We ran r2SCAN on orthorhombic W3S8O (space group No. 65) (at 2 GPa) and found that its density of states within about 0.4 eV of the Fermi level is 0.471 states/eV per atom.

When BaCaZnSb2 (space group Cmc21) is calculated with r2SCAN+rVV10, the quadrupole coupling size (Ca) is 1.17 MHz, the highest NQR line (Ca) is 0.250 MHz, the field gradient Vzz (Zn) is 1.97 ×10²¹ V/m², the field gradient's asymmetry (Zn) is 0.78, the quadrupole coupling size (Zn) is 5.82 MHz and the highest NQR line (Zn) is 1.60 MHz.

We ran PBEsol on Nd2MnReGa2 (space group P-4m2) and found that its net magnetic moment is 1.6 μB per atom.

When rhombohedral Ti3Ru4Ga (space group No. 166) is calculated with r2SCAN, the interband ε2 (0.5 eV) is 40, the interband ε2 (0.75 eV) is 10, the interband ε2 (1 eV) is 7.6, the interband ε2 (1.25 eV) is 9.4, the interband ε2 (1.5 eV) is 20 and the interband ε2 (2 eV) is 36.

When a (01-12)-oriented surface of rhombohedral GaCr3HfSe8 (space group No. 160) (top layer 3 Se, then Cr2Se, from the bulk band edges) is calculated with r2SCAN, the surface electron affinity is 5.2 eV.

When tetragonal Ta5SeS (space group No. 107) is calculated with vdW-DF-cx, the net magnetic moment is 0.0 μB per atom.

We ran r2SCAN on orthorhombic Fr3RbF4 (space group No. 65) and found that its mean electron effective mass is 0.37 electron masses.

We ran the study of adsorption in HSE06 (starting from r2SCAN's structures) on a (111)-oriented surface of monoclinic SrBiO3 (space group No. 14) (remark: at this coverage) and found that its adsorption energy of OH by HSE06 is 1.14 eV.

We ran PBEsol on MgSnP2 (space group I-42d) (remark: doubtful) and found that its static dielectric constant is 12.

We ran r2SCAN on tetragonal IrCuSn4 (space group No. 141) and found that its states at the Fermi level per eV per atom of its element (Ir 5d) is 0.34, its states at the Fermi level per eV per atom of its element (Cu 3d) is 0.092, its states at the Fermi level per eV per atom of its element (Sn 5s) is 0.080 and its states at the Fermi level per eV per atom of its element (Sn 5p) is 0.21.

We ran r2SCAN on Rh4Ga3Ge (space group P4/mmm) and found that its states at the Fermi level is 0.35 per eV per atom.

We ran r2SCAN on hexagonal YFe3Co2 (space group No. 191) and found that its width of hyperbolic range is 0.00 eV and its mean interband ε2 from 800 to 2500 nm is 38.

We ran r2SCAN on orthorhombic Ca2Pd2Ga (space group No. 71) and found that its shear modulus is 29.4 GPa, its Young's modulus is 77.2 GPa, its Poisson ratio is 0.31, its density is 5.60 g/cm³, its hydrostatic bulk modulus is 65.6 GPa and its universal anisotropy index is 0.61.

We ran HSE06 + spin-orbit coupling on AlAs0.125Sb0.875/In0.125Al0.8125Ga0.0625As on InP(001) and found that its electron barrier from the first layer into the second is -0.184 eV, its hole barrier from the first layer into the second is 0.684 eV, its computed first layer's gap is 1.176 eV and its computed second layer's gap is 1.677 eV.

When hexagonal Lu2NS (space group No. 194) is calculated with r2SCAN, the nearest neighbours (Lu–N) is 2.38 Å and the nearest neighbours (Lu–S) is 2.71 Å.

We ran r2SCAN+U and HSE06 on monoclinic CaVSi2O7 (space group No. 5) and found that its elastic constant (C11) is 318 GPa, its elastic constant (C12) is 104 GPa, its elastic constant (C13) is 120 GPa, its elastic constant (C22) is 207 GPa, its elastic constant (C23) is 124 GPa and its elastic constant (C33) is 251 GPa.

We ran r2SCAN+rVV10 shifted to the HSE06 gap on Li2HgCl4 (space group P-42m) and found that its refractive index at long wavelengths is 1.76, its electronic permittivity is 3.09, its refractive index at 589 nm is 1.80, its birefringence at long wavelengths is 0.002, its birefringence at 589 nm is 0.000 and its Abbe number is 25.

When orthorhombic VZn3 (space group No. 63) is calculated with HSEsol, the density of states within about 0.2 eV of the Fermi level is 0.248 states/eV per atom, the spin polarisation near the Fermi level is -27.12 % and the largest spin moment on one atom is 1.435 μB.

We ran r2SCAN on tetragonal La2CoAuC (space group No. 123) and found that its reflectance (450 nm) is 46 %, its reflectance (550 nm) is 54 %, its reflectance (633 nm) is 53 % and its reflectance (650 nm) is 53 %.

We ran r2SCAN+rVV10 on monoclinic La6PtAs2S3 (space group No. 12) and found that its volume is 27 Å³ per atom.

We ran r2SCAN+U on monoclinic Zn2FeIrO6 (space group No. 14) and found that its plasma frequency is 0.36 eV, its rms Fermi velocity is 0.78 ×10⁵ m/s, its resistivity times mean free path is 326 ×10⁻¹⁶ Ω m², its lowest plasma frequency is 0.32 eV, its highest plasma frequency is 0.40 eV and its resistivity times mean free path along best axis is 247 ×10⁻¹⁶ Ω m².

We ran r2SCAN on monoclinic SrPt2AlSn (space group No. 11) and found that its absorption of a small sphere in water (400 to 700 nm) is 29 μm²/μm³ and its absorption of a small sphere in water (700 to 1350 nm) is 5.4 μm²/μm³.

We ran HSE06+D3(BJ) on trigonal Tl2Ga2STe3 (space group No. 156) (remark: doubtful: the gap is so narrow that the bands may be inverted) and found that its mean electron effective mass is 0.06 electron masses.

When the Ir2Si–Si(110) interface, with Mg segregated at the interface is calculated with r2SCAN, the interface energy is -0.42 J/m².

When tetragonal LuAsSb (space group No. 129) is calculated with PBEsol, the volume is 23 Å³ per atom.

We ran r2SCAN on cubic In3AlP4 (space group No. 215) and found that its highest phonon frequency is 424 cm-1, its highest longitudinal phonon frequency at gamma is 418 cm-1, its mean phonon frequency is 230 cm-1, its Debye temperature of the mean phonon frequency is 441 K, its widest phonon gap is 66 cm-1 and its zero point energy is 42.8 meV/atom.

When a strontium–yttrium defect pair (Sr_Zr–Y_Zr) in baddeleyite (ZrO2) is calculated with HSE06 (remark: the host may rearrange around Sr_Zr–Y_Zr(0)), the net spin moment (charge 0) is 1 μB.

When tetragonal LaMnSi (space group No. 129) is calculated with r2SCAN (remark: metallic, and in good metals electrons carry most of the heat), the electronic thermal conductivity by Wiedemann Franz at 300 K (PBEsol) is 3.3 W/(m K), the bulk over shear modulus is 1.50, the longitudinal sound speed is 4.56 km/s, the transverse sound speed is 2.71 km/s, the mean sound speed is 3.00 km/s, the Debye temperature is 318 K and the minimum lattice thermal conductivity is 0.70 W/(m K).

We ran r2SCAN+rVV10 on a (10-17)-oriented surface of rhombohedral PbBiAsS (space group No. 160) and found that its surface energy is 0.5 J/m².

We ran SevenNet-0 (machine-learned potential) on tetragonal HgTe (space group No. 136) (+0.5% biaxial strain in the (001) plane) (remark: without LO-TO splitting) and found that its highest zone-center phonon frequency is 125 cm⁻¹. Experimentally, HgTe (zinc blende, F-43m) has a highest zone-centre phonon of 116 cm⁻¹ (film, 1.5 K, resonant Raman scattering).

When tetragonal HfTiGe2O8 (space group No. 82) (-0.8% biaxial strain in the (001) plane) is calculated with HSE06, the computed band gap is 4.4 eV.

We ran HSE06 on monoclinic Ba2LaBiO6 (space group No. 12) and found that its computed least direct gap is 3.88 eV, its density is 7.07 g/cm³ and its energy above competing phases is -55 meV/atom. Experimentally, it has a band gap of 1.6 eV (optical absorption).